[r²SCAN+rVV10 shifted to the HSE06 gap] K₃TlU₂Te₆ in #12: theoretical onset above band gap = 0.15 eV, onset of direct absorption at 10 per μm = 2.27 eV, direct absorption at 589 nm = 7.4 per μm, efficiency of an ideal solar cell 0.5 μm thick by direct absorption = 29.2 %
[r²SCAN+rVV10 with HSE06 band edges] C2/c SnNb2O6(100) on Fm-3m Ba2MgWO6(111): valence offset (film less substrate) = 1.41 eV, conduction offset (film less substrate) = -0.398 eV
[r²SCAN+rVV10] Mg₂Nb₂O₇ in #12: volume = 13.4 Å³ per atom
[DFT (r2SCAN)] CeDyS₃ in #62: electron density of states mass = 0.34 m_e, effective density of conduction states at 300 K = 5e+18 per cm³, distance to the next conduction band of its spin = 0.28 eV, distance to the conduction bottom of the other spin = 0.08 eV, hole mass = 20 m_e, hole density of states mass = 9.2 m_e
[DFT (r2SCAN)] MgIrF6 in R-3 (remark: without LO-TO splitting): top optical phonon = 652 cm⁻¹
[DFT (r2SCAN)] Mg₃Au₂Sn in #123, (100) surface, terminated by half a layer of Au₂Sn over 3 Mg: surface energy = 0.92 J/m²
[r²SCAN+rVV10] Li₃Sm₂YTe₆ in #12 (remark: 4f levels left out): energy above hull = 1 meV/atom, density = 5.60 g/cm³, formation energy with spin-orbit coupling = -1.518 eV/atom
[r²SCAN+U] CuTcO₄ in #63: net moment = 0.00 μB per atom
[r²SCAN+rVV10] C₄H₆NiS₆ in #14: distance to the next valence band = 0.00 eV
[DFT (r2SCAN)] BaSiN₂ in #64, calculated at 600 K: median speed (heat carriers along the best direction) = 2.5 km/s, median lifetime (heat carriers along the best direction) = 2.7 ps
[r²SCAN+U] Ba3BiFe2O9 in P-3m1: electrons per atom (filled shells, Ba 5p) = 5.9, band centre from the Fermi level (filled shells, Ba 5p) = -10.69 eV, electrons per atom (filled shells, Bi 6s) = 1.0, band centre from the Fermi level (filled shells, Bi 6s) = -9.65 eV, electrons per atom (filled shells, Bi 6p) = 1.1, band centre from the Fermi level (filled shells, Bi 6p) = -4.80 eV
[DFT (r2SCAN)] Pr₃Nd₂Ge₃ in #193 (remark: 4f moments left out; the magnetic order is undecided): net moment = 0.09 μB per atom
[r²SCAN+rVV10] GeTe2 in I-42d, (001) surface, ending in Ge over 2 Te, from the bulk band edges: surface ionization energy = 5.27 eV
[DFT (r2SCAN)] Hf₂Pd₃Hg in #99: unscreened plasma energy of free electrons = 3.61 eV, least unscreened plasma energy over polarisations = 2.73 eV, lowest plasmon = 11.46 eV, sunlight absorbed by an opaque piece = 54 %, daylight through a 10 nm film = 29 %, width of hyperbolic range = 0.00 eV
[DFT (r2SCAN)] Ca₂Pd₅Zn₅ in #47: states at the Fermi level = 0.30 per eV per atom
[DFT (r2SCAN)] BaMn4F12 in P4/mmm: net moment = 1.06 μB per atom
[r²SCAN with spin–orbit coupling] Ir₂S₃ in #60 (remark: The undoped crystal's own electrons and holes change the coefficient by 10 μV/K or more up to 10¹⁸ per cm³ at 900 K, and the second set's often at heavier doping and lower temperature too. Those values hang on the gap, and on giving electrons and holes the same relaxation time. r2SCAN usually makes a gap too narrow): undoped Seebeck coefficient with scattering by density of states (600 K) = 752 μV/K, undoped Seebeck coefficient with scattering by density of states (900 K) = 488 μV/K
[DFT (r2SCAN)] ZrFe₄As₂ in #136: volume = 14.1 Å³ per atom
[DFT (r2SCAN)] Heusler YPd₂Pb in #225 (remark: metallic, and in good metals electrons carry most of the heat): bulk over shear modulus = 4.46, longitudinal sound speed = 3.61 km/s, transverse sound speed = 1.50 km/s, mean sound speed = 1.70 km/s, Debye temperature = 186 K, minimum lattice thermal conductivity = 0.50 W/(m K) [measured: Debye temperature = 173 K (calorimetric, low-temperature Cp/T analysis)]
[r²SCAN+rVV10] TiO₂ (101) (rutile structure)/Bi (0001) interface (remark: this method failed a lab check: a work of adhesion's change between two substrates): work of separation = 0.330 J/m², work of adhesion (at most twice the metal's surface energy) = 0.331 J/m², contact angle = 86.2 degrees
[DFT (r2SCAN)] LaAs₂P₃ in #11, calculated at 300 K: median speed (heat carriers along the worst direction) = 1.0 km/s, median lifetime (heat carriers along the worst direction) = 7.7 ps
[DFT (r2SCAN)] Ca₂MgTeO₆ in #14: electron mass (along b) = 0.54 m_e, electron mass (at 17° from the normal to the ab plane) = 0.62 m_e, electron mass (at 17° from a) = 0.65 m_e
[PET-MAD-S 1.6 (machine-learned potential)] HP-clinoenstatite MgSiO₃: volume = 10.1 Å³ per atom [measured: MgSiO3 (Pbca): volume = 10.42 Å³/atom (diffraction)]
[r²SCAN+rVV10 shifted to the HSE06 gap] Cs₂CuBr₃ in #15: refractive index at long wavelengths = 1.75, electronic permittivity = 3.06, refractive index at 589 nm = 1.78, birefringence at long wavelengths = 0.064, birefringence at 589 nm = 0.072, Abbe number = 33
[DFT (r2SCAN)] ScTi2Mo in P4/mmm: theoretical band gap = 0.00 eV
[DFT-PBEsol] Cu2HgSiS4 in Pc, +3% shear strain between [001] and [010]: lowest optical phonon at the zone centre (negative if imaginary) = 37.79 cm⁻¹
[DFT (r2SCAN)] YCu₃Ga₂ in #65: permittivity at 633 nm (ε1) = -1.3, permittivity at 633 nm (ε2) = 16
[r²SCAN+rVV10] La₂MnSnSe₅ in #36: electrons per atom (filled shells, La 5d) = 1.8, electrons per atom (filled shells, La 4f) = 0.2, band centre from the valence band top (filled shells, La 4f) = -1.95 eV, electrons per atom (filled shells, Mn 3d) = 5.4, band centre from the valence band top (filled shells, Mn 3d) = -3.01 eV, electrons per atom (filled shells, Sn 5s) = 1.9
[r²SCAN+rVV10 and r²SCAN] Hg₃ZrSe₂Cl₆ in #14: electron Frohlich coupling = 3.75, electron polaron binding = 78 meV, electron polaron mass = 2.4 m_e, hole Frohlich coupling = 5.03, hole polaron binding = 106 meV, mean longitudinal polar phonon = 20 meV
[DFT (r2SCAN)] La₃HfSb₅ in #193: density = 7.72 g/cm³, energy above competing phases = -18 meV/atom, cohesive energy = 4.63 eV/atom, states at Fermi level = 0.30 per eV per atom
[DFT (r2SCAN)] A15 V₃Si: plasma frequency = 3.37 eV, rms Fermi velocity = 2.17 ×10⁵ m/s, resistivity times mean free path = 10.1 ×10⁻¹⁶ Ω m², spin polarisation of current = -42 % [measured: plasma energy = 3.4 eV (Drude fit to optical constants)]
[DFT (r2SCAN)] Lu in P63/mmc: interband ε2 (3 eV) = 13, interband ε2 (5 eV) = 3.0